Crystal; Space group; Case; Theory; Remark; Formation energy [eV per atom]; observed
NaBa2N; No. 164; -; r²SCAN; -; -0.4; -
MgCd(SCN)4; Pc; -; r²SCAN; -; -0.1; -
Sc2CoAl4Ge2; No. 139; -; r²SCAN; -; -0.6; -
lanthanum oxyhydroxide; No. 31; -; r²SCAN; -; -2.8; -
lithium orthoborate; No. 146; -; r²SCAN; -; -2.4; -
CaB4O7; Pnma; -; r²SCAN; -; -2.8; CaB4O7 (P21/c): formation enthalpy -3360.3 kJ/mol (single crystal, 298 K)
Sc9Pt4Ge; P63/mmc; -; r²SCAN; -; -0.9; -
RbNaMn2N2; No. 129; -; r²SCAN; -; -0.3; -
α-gallium fluoride; -; -; GGA-PBEsol; -; -2.6; formation enthalpy -1175 kJ/mol, or -3.045 eV/atom
LiYAuGe2; No. 119; -; r²SCAN; -; -0.7; -
TlMgMoO4(OH); No. 33; without spin polarization; r2SCAN+rVV10; -; -2.0; -
Ag2CrF6; P42/mnm; -; r2SCAN+U; -; -2.1; -
scandium aluminate perovskite; No. 62; -; r2SCAN+rVV10; -; -3.6; -
LiAgIn2; No. 225; -; r²SCAN; -; -0.2; -
CaMg2F6; No. 62; -; HSE06; -; -3.8; -
Ba8CdGe3; No. 6; -; r²SCAN; -; -0.5; -
fluorite-type bismuth dioxide; -; -; GGA-PBE; -; -0.8; -
spinel cobalt ferrite; -; -; HSE06; -; -1.7; formation enthalpy -1089 kJ/mol (298 K, Kubaschewski's thermochemical tables)
NaGaF4; C2; -; r²SCAN; -; -3.0; -
Ba2CaF6; No. 71; -; r²SCAN; -; -4.2; -
Li6BiSb; Pmmn; 2 + 2 superlattice; MS2; doubtful: it includes the strain energy of another functional's geometry; -0.6; -
ThRhAl2; Cmcm; -; r²SCAN; -; -0.8; -
indium antimonate; No. 14; -; GGA-PBE; -; -1.5; -
Li2Ca3; R-3m; -; PBE+D3; -; 0.0; -
pyrite-type manganese diselenide; -; -; HSE06; -; -0.7; formation enthalpy -40 kcal/mol
CsPt3Bi3; No. 164; -; r2SCAN+rVV10; -; 0.0; -
IrTeBr; P213; -; optB86b-vdW; -; 0.1; -
NaInF2; No. 166; -; LDA; doubtful: it includes the strain energy of another functional's geometry; -2.3; -
BeB11C3; No. 8; -; r²SCAN; -; -0.1; -
CoMnS2; No. 122; -; r²SCAN; -; -0.8; -
Ti2NiB2; No. 65; -; r²SCAN; -; -0.8; -
VWSi4; No. 65; -; PET-OMat-S (machine-learned potential); -; -0.4; -